First-principles data

Compound  Space group  System  Method  Remark  Result  expt.
CoHfSi  No. 62  -  r²SCAN+rVV10  -  density of states N(E) averaged over approximately E$_{F}$ ± 0.4 eV 0.636 states/eV per atom  -
Ga$_{3}$FeCu$_{2}$Ag$_{2}$Se$_{8}$  No. 115  -  r2SCAN  -  density ρ 5.57 g/cm^3; energy above the convex hull of competing phases 30 meV atom⁻¹; atomization energy per atom 3.42 eV/atom  -
GaIr$_{2}$BaB  No. 107  -  r2SCAN  -  density of states at the Fermi level with spin-orbit coupling 0.13 per eV per atom  -
Pd$_{2}$TiMg$_{3}$  No. 227  double counting: fixed, kelvin: 600  PBEsol+DMFT at 600 K with a fixed double counting  -  minimum of the magnetic-ion character at the VBM and at the CBM (DMFT, 0 if gapless or if the gap is set by a wide band) 0.00 %  -
InTi$_{2}$N  No. 194  (10$\bar{1}$0) biaxial strain, ε = +1.6%  PBEsol  -  density of states N(E) averaged over approximately E$_{F}$ ± 0.2 eV 0.559 states/eV per atom; strain energy 6.401 meV atom⁻¹; mean in-plane stress σ$_{∥}$ (positive = tensile) 4.640 GPa  -
Be$_{11}$Zn$_{2}$S$_{12}$  No. 5  temperature: 300  Boltzmann equation in the hybrid HSE06  -  average κ$_{L}$ at 300 K (HSE06, BTE) 24.81 W m-1 K-1; min. principal κ$_{L}$ (300 K, BTE, HSE06) 4.60 W m-1 K-1; highest-to-lowest directional ratio of lattice thermal conductivity κ$_{l}$ at 300 K obtained by solving the BTE with HSE06 7.63; average phonon broadening relative to mode frequency at 300 K from the BTE with the HSE06 hybrid functional 0.58 %; wave-like tunneling fraction of κ$_{L}$ at 300 K from the Boltzmann transport equation with HSE06 2.45 %  -
ZnBeS$_{2}$  No. 115  -  PBEsol  -  volume 17 Å³/atom  -
Cu$_{3}$LaO$_{4}$  No. 223  -  HSE06  doubtful: it includes the strain energy of another functional's geometry  formation enthalpy -1.3 eV/atom  -
PrOBr  No. 129  oxygen interstitial  HSE06  4f levels left out  transition level ε(+1/0) measured from the VBM 0.03 eV; transition level ε(+1/0) measured down from the CBM 5.50 eV; transition level ε(0/-1) measured from the VBM 2.92 eV; transition level ε(0/-1) measured down from the CBM 2.61 eV; transition level ε(-1/-2) measured from the VBM 3.06 eV; transition level ε(-1/-2) measured down from the CBM 2.46 eV  -
Ga$_{4}$In$_{3}$P$_{6}$As  No. 8  -  PBEsol  -  formation enthalpy -0.3 eV/atom  -
UAs  No. 221  -  PBEsol  -  elastic modulus C$_{12}$ 77.61 GPa; elastic modulus C$_{44}$ 23.15 GPa; largest local spin magnetic moment μ$_{spin}$ 2.167 μ_B; Poisson's ratio (Hill) 0.369; longitudinal sound velocity v$_{l}$ (polycrystalline) 3.499 km/s; aggregate shear-wave velocity V$_{S}$ 1.594 km/s  UAs (Fm-3m): ordered moment 2.2 μB (for U)
Ga$_{3}$CoY$_{8}$  No. 186  -  r2SCAN  -  gallium 4p occupation number per atom 2.6; band center ε_4p − E$_{F}$ of occupied Ga states -1.75 eV  -
ScSeTe  No. 2  -  LDA  -  formation enthalpy -1.2 eV/atom  -
1L-MgCl$_{2}$/1L-PtSe$_{2}$  -  -  HSE06 with r²SCAN's spin-orbit shift  -  calculated band gap of PtSe$_{2}$ 1.74 eV; calculated band gap of MgCl$_{2}$ 7.44 eV  -
InAgBaTe$_{3}$  No. 11  -  r²SCAN+rVV10  -  slope of E$_{g}$ versus pressure 49.5 meV/GPa; calculated hydrostatic deformation potential of the gap (dE_g/dlnV) -1.57 eV; calculated rate of change of the minimum vertical gap with the natural logarithm of volume -1.57 eV; bulk modulus B 31.8 GPa  -
YHf3Al8  R3m  -  r2SCAN  -  reflectance at a wavelength of 450 nm 59 %; reflectance at a wavelength of 550 nm 62 %; reflectance at a wavelength of 633 nm 59 %; reflectance at a wavelength of 650 nm 59 %  -
MgSe$_{0.889}$S$_{0.111}$  No. 216  randomly mixed alloy  r²SCAN+rVV10  -  volume 26 Å³/atom  -
ZnGeP$_{2}$  No. 115  -  r2SCAN  -  hole effective mass in the ab plane 0.32 mₑ; m$_{h}$* along c 0.40 mₑ  ZnGeP2 (chalcopyrite, I-42d): hole mass 0.5 m_e
HfSi  No. 63  -  r2SCAN  -  modulus of rigidity (G) 102 GPa; elastic modulus 253 GPa; ν 0.24; density ρ 10.2 g/cm^3; bulk modulus B 161 GPa; A$_{U}$ 0.63  HfSi (FeB type, Pnma): density 10.27 g/cm³
Mn$_{2}$MgCaO$_{4}$  No. 7  -  HSE06  -  calculated minimum vertical gap between the valence and conduction bands 2.98 eV  -
In$_{8}$RhY$_{2}$  No. 123  -  r2SCAN  -  ε$_{1}$ at 633 nm -5.3; imaginary permittivity ε″ at 633 nm 28  -
RuSF$_{2}$  No. 14  -  r²SCAN+rVV10  the magnetic order is undecided  net spin moment 0.0 Bohr magnetons per atom  -
AlCd$_{2}$AgTe$_{4}$  No. 121  -  r2SCAN  -  elastic modulus C$_{33}$ 55.81 GPa; elastic modulus C$_{44}$ 21.81 GPa; Poisson's ratio (Hill) 0.340; longitudinal sound velocity v$_{l}$ (polycrystalline) 3.433 km/s; aggregate shear-wave velocity V$_{S}$ 1.692 km/s; θ$_{D}$ from the mean sound velocity 176.7 K  -
CuSbOS  No. 57  -  r2SCAN  -  convex hull distance ΔE$_{hull}$ 62 meV atom⁻¹; atomization energy per atom 3.76 eV/atom; density ρ 5.60 g/cm^3; formation energy with SOC -0.695 eV/atom  -
AsP$_{3}$  No. 6  -  r²SCAN+rVV10  -  elastic stiffness constant C$_{46}$ 3.3 GPa  -
Ni$_{3}$FeNb$_{2}$  No. 194  -  r2SCAN  -  volume 13 Å³/atom  -
AuNiRb$_{2}$Br$_{6}$  No. 139  -  r²SCAN+U+rVV10  -  formation enthalpy -1.0 eV/atom  -
Sn$_{2}$PtCo$_{2}$Pd  No. 156  -  r2SCAN  -  density of states N(E) averaged over approximately E$_{F}$ ± 0.2 eV 0.405 states/eV per atom; electron spin polarization in an energy window around E$_{F}$ -30.66 %; polycrystalline shear modulus in the Voigt-Reuss-Hill approximation 24.05 GPa; E$_{Hill}$ 67.71 GPa; elastic modulus C$_{11}$ 181.1 GPa; elastic modulus C$_{12}$ 111.8 GPa  -
GaP(110) covered by CoAsS(010), lattice match 2  -  -  r²SCAN+rVV10  -  work of separation (WoS) 0.834 J m-2; minimum interfacial distance 2.19 Å; interfacial dipole shift 0.0711 eV  -
CsNiCl3-type CdCsBr$_{3}$  -  -  r²SCAN+rVV10  -  lattice vibrational free energy at 50 K 13 meV atom⁻¹; lattice vibrational free energy at 100 K 3 meV atom⁻¹; lattice vibrational free energy at 200 K -33 meV atom⁻¹; lattice vibrational free energy at 298 K -81 meV atom⁻¹; lattice vibrational free energy at 600 K -272 meV atom⁻¹; lattice vibrational free energy at 1000 K -585 meV atom⁻¹  -
FeCoPtNi  P2/m  +1% biaxial strain in the (100) plane  PBEsol  -  unit cell dimension a 4.321 Å; b lattice parameter 2.660 Å; lattice constant c 4.445 Å; density ρ 12.59 g/cm^3; mean nearest-neighbour (NN) spacing 2.537 Å; shortest center-to-vertex distance in the Co coordination polyhedron 2.537 Å  -
Cu$_{3}$Au(111)/rock salt-structured LiF(001) interface  -  -  r²SCAN+rVV10  this method failed a lab check: a work of adhesion's change between two substrates  interfacial cleavage energy 0.370 J m-2; adhesion energy W$_{ad}$ (capped at twice the metal's surface energy) 0.375 J m-2; contact angle 140 °  -